{"formula": "In5Ir3Ca2", "sg": "Cmc21, #36", "xc": "r2SCAN meta-GGA", "Fermi-level DOS projected onto Ca 3d orbitals (per eV per Ca atom)": 0.27, "Fermi-level DOS projected onto Ir 5d orbitals (per eV per Ir atom)": 0.48, "Fermi-level DOS projected onto In 5s orbitals (per eV per In atom)": 0.053, "Fermi-level DOS projected onto In 5p orbitals (per eV per In atom)": 0.35}
{"formula": "eulytine-type bismuth germanate", "xc": "r2SCAN meta-GGA", "mass-specific heat capacity at 300 K [J/(g K)]": 0.298}
{"formula": "PbLa2Sb", "sg": "Cmcm, #63", "xc": "r²SCAN+rVV10", "5d orbital population per La atom (occupied states)": 2.1, "4f orbital population per La atom (occupied states)": 0.1, "lanthanum 4f band centre (filled states only, Fermi level at zero) [eV]": -1.49, "6s orbital population per Pb atom (occupied states)": 1.5, "lead 6s band centre (filled states only, Fermi level at zero) [eV]": -8.45, "6p orbital population per Pb atom (occupied states)": 2.7}
{"formula": "cadmium pyroborate", "sg": "P-1, #2", "xc": "r2SCAN meta-GGA", "phonon cut-off frequency ν_max [1/cm]": 1504, "ω_LO,max at Γ [1/cm]": 1491, "average phonon frequency ⟨ω⟩ [1/cm]": 498, "Debye temperature from the first moment of the phonon density of states [K]": 955, "width of the widest forbidden frequency range between phonon bands [1/cm]": 196, "vibrational zero-point energy [meV per atom]": 92.6}
{"formula": "GeSb2Se4", "sg": "R3m, #160", "xc": "r²SCAN+SOC", "remark": "The undoped crystal's own electrons and holes change the coefficient by 10 μV/K or more up to 10¹⁹ per cm³ at 300 K, up to 10²⁰ at 600 K and up to 10²⁰ at 900 K, and the second set's often at heavier doping and lower temperature too. Those values, of which some even have their sign reversed, hang on the gap, and on giving electrons and holes the same relaxation time. r2SCAN usually makes a gap too narrow. HSE06 gives these bands a gap of 0.08 eV", "undoped Seebeck coefficient at 300 K [μV K⁻¹]": 35, "undoped Seebeck coefficient at 600 K [μV K⁻¹]": 30, "undoped Seebeck coefficient at 900 K [μV K⁻¹]": -4}
{"formula": "Mo3V4Nb", "sg": "Pmmm, #47", "xc": "r2SCAN meta-GGA", "C11 [GPa]": 339, "C12 [GPa]": 164, "C13 [GPa]": 154, "C22 [GPa]": 263, "C23 [GPa]": 229, "C33 [GPa]": 271}
{"formula": "ordered Sr0.5Ca0.5TiN2", "sg": "P4mm, #99", "xc": "r2SCAN meta-GGA", "strontium phonon band centre [1/cm]": 141, "calcium phonon band centre [1/cm]": 164, "titanium phonon band centre [1/cm]": 349, "nitrogen phonon band centre [1/cm]": 464}
{"formula": "titanium dioxide", "sg": "I41/amd, #141", "case": "interstitial H diffusion, anatase, singly positive", "xc": "r2SCAN meta-GGA", "migration energy in the (0 0 1) plane [eV]": 0.50, "upper bound on the 3D migration barrier [eV]": 1.10}
{"formula": "Ca2Al3O8H3", "sg": "Cmce, #64", "xc": "r2SCAN meta-GGA", "hull distance [meV per atom]": 0.0, "energy of cohesion [eV/atom]": 5.52, "crystal density [g/cm^3]": 2.76, "measured": "density = 2.74 g/cm³ (single crystal, X-ray density, X-ray diffraction)"}
{"formula": "β-silicon nitride", "case": "C-on-Si substitution paired with a B-on-Si substitution", "xc": "HSE06 hybrid DFT", "(+/0) donor level above the valence band [eV]": 0.59, "(+/0) donor level below the conduction band [eV]": 5.18, "(0/−) acceptor level above the valence band [eV]": 1.41, "(0/−) acceptor level below the conduction band [eV]": 4.37, "(−/2−) double acceptor level above the valence band [eV]": 4.43, "(−/2−) double acceptor level below the conduction band [eV]": 1.35}
{"formula": "rock-salt SrO", "sg": "Fm-3m", "case": "+0.5% uniaxial strain along [110]", "xc": "r2SCAN meta-GGA", "minimum optical phonon frequency ω_min at the Γ point (imaginary modes negative) [1/cm]": 213.0}
{"formula": "HgCdSTe", "sg": "P3m1", "xc": "r2SCAN meta-GGA", "crystal density [g/cm^3]": 6.474, "avg. NN distance r_NN [Å]": 2.636, "unit cell dimension a [Å]": 4.400, "lattice parameter c [Å]": 7.232, "avg. NN distance at the Hg site (4 neighbors) [Å]": 2.732}
{"formula": "potassium tetraselenoantimonate", "sg": "R3c, #161", "case": "p-type conduction", "xc": "HSE06+SOC", "thermopower at 900 K for a doping level of 1e+18 cm⁻³ [μV K⁻¹]": 741, "thermopower at 900 K for a doping level of 1e+19 cm⁻³ [μV K⁻¹]": 543, "thermopower at 900 K for a doping level of 1e+20 cm⁻³ [μV K⁻¹]": 347, "thermopower at 900 K for a doping level of 1e+21 cm⁻³ [μV K⁻¹]": 162}
{"formula": "B2O2S", "sg": "I41/amd, #141", "xc": "r²SCAN+rVV10", "V/N [A^3/atom]": 19.4}
{"formula": "Ti2UO6", "sg": "C2/m, #12", "xc": "r²SCAN+U", "ΔE_f [eV/atom]": -3.44, "measured": "formation enthalpy = -2978 kJ/mol (for the composition U₀.₉₇Ti₂.₀₃O₆, at 298 K, by oxide melt solution calorimetry)"}
{"formula": "NaErO2", "sg": "R-3m", "case": "at 600 K", "xc": "r2SCAN meta-GGA", "50% quantile of the κ_L-weighted phonon frequency distribution for a 100 nm grain size [1/cm]": 98, "90% quantile of the κ_L-weighted phonon frequency distribution for a 100 nm grain size [1/cm]": 199}